{"compound": "olivine-type Ca2SiSe4", "method": "an estimate of Ce³⁺'s light (PBEsol ΔSCF and a learned potential's force constants)", "estimated Stokes shift of Ce³⁺ [eV]": 0.40, "estimated width of each of Ce³⁺'s two emission bands at 300 K [meV]": 245}
{"compound": "ordered LiSr0.5Ca0.5Al3N4", "space_group": "#84", "method": "an estimate of Ce³⁺'s light (PBEsol ΔSCF and a learned potential's force constants)", "estimated Stokes shift of Ce³⁺ [eV]": 0.16, "estimated width of each of Ce³⁺'s two emission bands at 300 K [meV]": 173}
{"compound": "LaAlBr6", "space_group": "#15", "method": "an estimate of Ce³⁺'s light (r2SCAN+U ΔSCF and a learned potential's force constants)", "estimated Stokes shift of Ce³⁺ [eV]": 0.11, "estimated width of each of Ce³⁺'s two emission bands at 300 K [meV]": 128}
{"compound": "Cs2CaAt2I2", "space_group": "I4/mmm", "method": "an estimate of Ce³⁺'s light (PBEsol ΔSCF and a learned potential's force constants)", "estimated Stokes shift of Ce³⁺ [eV]": 0.18, "estimated width of each of Ce³⁺'s two emission bands at 300 K [meV]": 163}
{"compound": "Gd2Si2O7", "space_group": "Pnma", "method": "an estimate of Ce³⁺'s light (PBEsol ΔSCF and a learned potential's force constants)", "estimated Stokes shift of Ce³⁺ [eV]": 0.24, "estimated width of each of Ce³⁺'s two emission bands at 300 K [meV]": 204}